Compound; Symmetry; Case; Method; Result; observed
In3Te; I4/mmm; -; r²SCAN+rVV10; resistivity times mean free path along worst axis 33.8 ×10⁻¹⁶ Ω m²; -
ScSbTe; Pnma; 121Sb Mössbauer parameters; r²SCAN+rVV10; "isomer shift against InSb (Sb) -1.33 mm/s; quadrupole coupling (Sb) 15.17 mm/s; field gradient Vzz (Sb) -34.6 ×10²¹ V/m²; field gradient's asymmetry (Sb) 0.02"; -
PrRh2Ge2; I4/mmm; (101) surface, ending in half a plane of Pr over Rh; r2SCAN; outer atoms move out from slab middle (Pr) -0.23 Å; -
Sc2HfRh3Ge3; Amm2; -; r2SCAN; "elastic constant (C11) 243 GPa; elastic constant (C12) 123 GPa; elastic constant (C13) 131 GPa; elastic constant (C22) 275 GPa; elastic constant (C23) 105 GPa; elastic constant (C33) 264 GPa"; -
BaAgBi2; P4/nmm; -; r²SCAN+rVV10; "plasma frequency 3.71 eV; rms Fermi velocity 5.21 ×10⁵ m/s; resistivity times mean free path 21.0 ×10⁻¹⁶ Ω m²; lowest plasma frequency 1.87 eV; highest plasma frequency 4.35 eV; resistivity times mean free path along best axis 15.8 ×10⁻¹⁶ Ω m²"; -
Zn2SiO4; I-42m; -; BEEF-vdW; "hole mass (harmonic mean over directions) 2.015 m_e; shear modulus (Hill average) 37.55 GPa; Young's modulus (Hill average) 100.1 GPa; elastic constant C11 132.6 GPa; elastic constant C12 76.49 GPa"; -
Fm-3m SrTe(100) on Fd-3m Ge(111); -; -; r²SCAN+rVV10; "work of separation 0.796 J/m²; shortest distance across 2.85 Å; interface dipole -1.72 eV"; -
BaV2O5(SeO3); Pnma; geometry: r2SCAN; PBE0; calculated band gap 4.00 eV; band gap 2.13 eV (powder, UV-vis diffuse reflectance)